Simulation summary

According to HSE06, orthorhombic BeSiP2 (Pna2_1, No. 33) has a calculated least direct gap of 2.08 eV. At the PBE level, BaCaPt (I4/mmm) shows a volume of 31.6 Å³/atom. At the HSE06 level, tetragonal Cs2VOCl5 (I4mm, No. 107) shows a calculated band gap of 2.06 eV. According to MACE-MPA-0 (machine-learned potential), rhombohedral InAlNSb (R3m, No. 160) has a lowest optical phonon at the zone centre (negative if imaginary) of 66.81 cm⁻¹. According to HSE06, +2% strained 3C-SiC(111) with a mixed 2:1 N/CH3 termination on its C face has an ionisation potential of 5.58 eV and an electron affinity of 3.48 eV. According to r2SCAN, Zr2Ni3Rh3 (Pmmm) has a density of 9.80 g/cm³, an energy above competing phases of -1 meV/atom, a cohesive energy of 5.81 eV/atom and a states at Fermi level of 0.44 per eV per atom. According to r2SCAN, Mo5Ge3C (P63/mcm) has a volume of 14.0 Å³/atom. At the HSE06 level, monoclinic KTlO (C2/m, No. 12) shows a calculated band gap of 1.84 eV. According to a learned potential, harmonic, on a structure that the potential relaxed and DFT didn't, tetragonal BaSr2GaS4Cl (I4/mcm, No. 140) has a lowest optical phonon at Γ (negative if imaginary) by a learned potential of 69 cm⁻¹, a highest phonon at Γ without the LO shift by a learned potential of 391 cm⁻¹, a lowest phonon among the waves that double the cell (negative if imaginary) by a learned potential of 55 cm⁻¹, a most imaginary phonon (negative, or 0 if there is none) by a learned potential of 0 cm⁻¹, a top of the phonon spectrum by a learned potential of 422 cm⁻¹ and a mean phonon frequency by a learned potential of 172 cm⁻¹. At the PET-MAD-S 1.6 (machine-learned potential) level, cubic LiPbF3 (Pm-3m, No. 221) shows a lowest optical phonon at the zone centre (negative if imaginary) of -77.86 cm⁻¹. At the r2SCAN level, tetragonal diplatinum silicide (Pt2Si) (I4/mmm, No. 139) (shear strain of +2.25% between the [100] and [001] directions) shows a lowest optical phonon at the zone centre (negative if imaginary) of 137.1 cm⁻¹. According to PBE, orthorhombic Rb2PbBi2 (Ibam, No. 72) has a magnetic moment of 0.00 μB/atom. According to r2SCAN, tetragonal Nb5Ge3 has a magnetic moment of 0.00 μB/atom. At the GW (G0W0 from LDA) level, antifluorite sodium telluride (at a pressure of 2 GPa) shows a calculated smallest direct gap of 3.619 eV. At the rev-vdW-DF2 level, a two-dimensional structure of alpha-germanium monoselenide (2 layers thick) shows a cleavage energy of 0.50 J/m2. Experimentally, MgB2 (P6/mmm) at ambient pressure has a band gap of 0 eV (a metal, no gap). According to WC, AlB2-type MgB2 (P6/mmm) (at 10 GPa) has a calculated band gap of 0.00 eV. According to r2SCAN, hexagonal LiPtSb (P6_3mc, No. 186) has a formation energy of -0.64 eV/atom. In the lab, La2O2S (P-3m1) shows a formation enthalpy of -1724 kJ/mol (powder, average of compiled experimental values). According to r2SCAN, hexagonal lanthanum oxysulfide (P-3m1, No. 164) has a formation energy of -3.47 eV/atom. At the revPBE level, tetragonal RuCuAl2 (P4/mmm, No. 123) shows a density of states within about 0.2 eV of the Fermi level of 0.302 states/eV per atom and a mean Fermi velocity of 6.497 10⁵ m/s. According to r2SCAN+U, triclinic Li3Fe2O5 (P1, No. 1) has a magnetic moment of 0.00 μB/atom. In the lab, InP (F-43m) at ambient pressure shows a volume of 25.41 Å³/atom (diffraction). At the PET-MAD-S 1.6 (machine-learned potential) level, indium(III) phosphide (InP) (at a pressure of 6 GPa) shows a volume of 23.8 Å³/atom. Experiment gives NaCaAlF6 (P321) a volume of 12.95 Å³/atom (diffraction). At the r2SCAN level, trigonal NaCaAlF6 (P312, No. 149) shows a volume of 12.7 Å³/atom. At the r2SCAN level, V4O9 (Cm) shows a calculated band gap of 0.00 eV. At the PBE level, monoclinic K3TbF6 (P2_1/c, No. 14) shows a formation energy of -3.33 eV/atom.